Computed values

compound & symmetry & method & polycrystalline shear modulus G [GPa] & E (polycrystalline average) [GPa] & isotropic Poisson's ratio & elastic modulus C$_{11}$ [GPa] & elastic modulus C$_{12}$ [GPa] & elastic modulus C$_{13}$ [GPa] & lab value \\
\hline
alpha-AlO(OH) & - & PBE0 & 120 & 287 & 0.192 & 337 & 97.4 & 70.7 & shear modulus = 117.2 GPa (by Brillouin spectroscopy, on a single crystal) \\
chalcopyrite CuGaS$_2$ & - & r²SCAN+rVV10 & 39.1 & 102 & 0.309 & 121 & 72.5 & 74.0 & - \\
orthorhombic CaPtO$_3$ & Cmcm & HSE06+D3 & 89.4 & 231 & 0.292 & 415 & 110 & 75.1 & - \\
perovskite EuTiO$_3$ & Pm$\bar{3}$m & revPBE & 95.6 & 240 & 0.258 & 303 & 97.0 & 97.0 & Young's modulus = 280 GPa (from the resonant ultrasound elastic moduli of Li et al.), C11 = 307.2 GPa (cubic perovskite, single crystal, 288 K, resonant ultrasound spectroscopy), C12 = 107.1 GPa (at 288 K, by resonant ultrasound spectroscopy, on a single crystal) \\
ureyite (NaCrSi$_2$O$_6$) & - & SCAN & 81.9 & 205 & 0.250 & 237 & 97.2 & 62.8 & - \\
orthorhombic CaGeO$_3$ perovskite & - & DFT-PBE & 99.1 & 248 & 0.250 & 284 & 104 & 95.8 & shear modulus = 109.5 GPa (ultrasonic interferometry with synchrotron X-rays) \\
tetragonal LuNi$_2$B$_2$C & I4/mmm & DFT-PBE & 75.3 & 200 & 0.325 & 278 & 158 & 133 & C11 = 293.9 GPa (77 K, ultrasonic phase method), C12 = 163.4 GPa (77 K, ultrasonic phase method) \\
perovskite KMgF$_3$ & - & DFT-PBEsol & 46.8 & 116 & 0.234 & 138 & 39.5 & 39.5 & shear modulus = 47 GPa (cubic perovskite), Poisson's ratio = 0.233 (perovskite, single crystal, 293 K, Hill average of single-crystal constants, ultrasonic pulse), C11 = 138 GPa, C12 = 44.1 GPa (298 K, ultrasonic pulse superposition) \\